Calculated properties

MACE-MPA-0 (machine-learned potential) run on Ga5RuY [#123] finished: wavenumber of the lowest-lying optical phonon at the Brillouin zone centre (negative if imaginary) = 77.41 cm^-1
SevenNet-0 (machine-learned potential) run on ZnTiO3 [P-1], +2% biaxial strain in the (001) plane, other dimensions held finished: energy relative to the unstrained structure = 6.020 meV atom⁻¹, average in-plane stress (tensile positive) = 3.205 GPa
r²SCAN run on GaInS2Te [#9] finished: ρ = 4.324 g cm⁻³, mean nearest-neighbour (NN) spacing = 2.364 angstrom, unit-cell parameter a = 11.98 angstrom, b lattice parameter = 7.426 angstrom, unit-cell parameter c = 7.577 angstrom, lattice parameter β (conventional cell) = 121.0 degrees
r²SCAN run on Ca3Pd3Ge [Cmcm] finished: optical reflectivity R at 450 nm = 46 %, optical reflectivity R at 550 nm = 48 %, optical reflectivity R at 633 nm = 58 %, optical reflectivity R at 650 nm = 60 %
r²SCAN run on In8CoY2 [#123] finished: compression modulus = 65 GPa
r²SCAN run on AmNa2O3 [#15] finished: E_hull = 0.0 meV atom⁻¹, cohesive energy of the solid = 4.55 eV atom⁻¹, ρ = 6.74 g cm⁻³, SOC-corrected formation energy = -2.453 eV atom⁻¹
r2SCAN+rVV10 run on (130)-oriented Bi2ZnBa2 surface [#72], outermost layer Ba, subsurface Bi and BaBi, from the bulk band edges finished: CBM depth below vacuum = 2.4 eV
HSE06 run on BeLi2GeO4 [#82] finished: calculated E_gap = 6.6 eV
r²SCAN run on Sr3PtAu2 [Cmmm] finished: N(EF) with SOC = 0.52 per eV per atom
r²SCAN run on Ti6GeSb2 [P-62m], 121Sb Mössbauer spectrum finished: isomer shift (IS) at the Sb site relative to InSb = 2.28 mm/s, eQV_zz(Sb) = -2.06 mm/s, EFG tensor eigenvalue Vzz for Sb = 4.70 ×10²¹ V/m², η of the EFG at Sb = 0.00
r2SCAN with independent particles and HSE06's gap, at long wavelengths run on ZnCu2SiTe3S [#8] finished: IPA birefringence Δn(0) in the static limit = 0.160, zero-frequency IPA refractive index n(0) = 3.01
r2SCAN+U+rVV10 run on MnSeO4·5H2O [P-1], (100) surface, ending in O over H and SeO2H2, from the bulk band edges finished: CBM depth below vacuum = 3.9 eV
r²SCAN run on (100)-oriented Pd3Fe surface [#139], 7.7 Å film finished: net spin moment = 1.1 μ_B/atom
r2SCAN with spin–orbit coupling run on Co4Mn3Ti [#229] finished: orbital moment per Ti atom (M ∥ a) = -0.013 μ_B, orbital moment per Mn atom (M ∥ a) = 0.009 μ_B, orbital moment per Co atom (M ∥ a) = 0.035 μ_B
LDA run on ordered W0.25Mo0.75P1.5As0.5 [#8] finished: calculated E_gap = 0.0 eV
HSE06 run on Hg2LiRb3F9 [#164] finished: calculated bandgap Eg for a single spin orientation = 4.42 eV
r²SCAN run on ZnZr4C3 [#194] finished: PDOS(EF) of zirconium 4d orbitals per eV per atom of Zr = 0.42, PDOS(EF) of zinc 3d orbitals per eV per atom of Zn = 0.012, PDOS(EF) of carbon 2p orbitals per eV per atom of C = 0.086
r²SCAN run on Ag2Pd4Sr [#139] finished: g(EF) = 0.30 per eV per atom
r²SCAN run on SrPtAuSn2 [P4/nmm] finished: (ρλ)_max (worst transport axis) = 25.4 ×10⁻¹⁶ Ω m²
r²SCAN run on Y3ZrNi8 [R3m] finished: Ni–Ni nearest-neighbor distance = 2.46 angstrom, shortest Y–Ni bond length = 2.88 angstrom, shortest Zr–Ni bond length = 2.89 angstrom
r2SCAN+rVV10 run on Ni5GeS2 [#139] finished: unit-cell parameter a = 3.532 angstrom, unit-cell parameter c = 17.07 angstrom
QSGW with the vertex run on FeSi-type RuGe finished: QP energy gap at the vertex-corrected QSGW level = 0.23 eV, lowest direct QP bandgap (QSGW incl. vertex correction) = 0.34 eV; vs observed: band gap = 0.15 eV (B20 cubic, ceramic, electrical resistivity)
r2SCAN+U run on Ca2CrF6 [P21/c] finished: calculated E_gap = 2.4 eV
r2SCAN+rVV10 shifted to the HSE06 gap run on SrCsBrCl2 [#123] finished: direct optical absorption onset E_onset at 1 μm⁻¹ = 6.21 eV, calculated excess of the optical onset over the energy gap = 0.23 eV, direct optical absorption onset E_onset at 10 μm⁻¹ = 6.97 eV, linear absorption coefficient (direct transitions, 589 nm) = 0.00 per μm, maximum theoretical PV efficiency for a 0.5-micrometer-thick absorber (direct absorption only) = 0.0 %
r2SCAN+U run on Co2PbCs3F9 [#164] finished: net spin moment = 0.0 μ_B/atom
r²SCAN run on TiCoSi [Pnma] finished: unscreened plasma frequency = 1.64 eV, square root of the mean-square Fermi velocity = 1.71 ×10⁵ m/s, product of resistivity and mean free path = 33.4 ×10⁻¹⁶ Ω m², smallest principal plasma frequency = 1.57 eV, ωp,max = 1.68 eV, ρλ along the most favorable axis = 31.6 ×10⁻¹⁶ Ω m²
r2SCAN+U+rVV10 run on SnMnTlBr5 [#15] finished: cell volume per atom = 35 Å³ per atom
r²SCAN run on TaZrAs [#62] finished: Bader volume averaged over Zr sites = 15.2 Å³, Bader volume averaged over Ta sites = 18.1 Å³, Bader volume averaged over As sites = 21.1 Å³
r2SCAN+rVV10 with HSE06 band edges run on orthorhombic Ta3N5 (001)/monoclinic ZrSe3 (001) finished: valence band lineup (Ta3N5 measured from ZrSe3) = 0.174 eV, conduction band lineup (Ta3N5 measured from ZrSe3) = 1.46 eV
r²SCAN run on K3CaPu2O9 [P-3m1] finished: E_hull = 24 meV atom⁻¹, cohesive energy of the solid = 4.99 eV atom⁻¹, ρ = 5.67 g cm⁻³, SOC-corrected formation energy = -2.622 eV atom⁻¹
r²SCAN run on Ni2La [#12] finished: absorption cross section per unit volume of a small sphere in water from 400 to 700 nm = 14 μm²/μm³, absorption cross section per unit volume of a small sphere in water from 700 to 1350 nm = 4.4 μm²/μm³
r2SCAN+rVV10 run on orthorhombic Co2Si (001) on top of zinc-blende ZnTe (110) (remark: this method failed a lab check: work of separation) finished: work of separation = 1.68 J/m2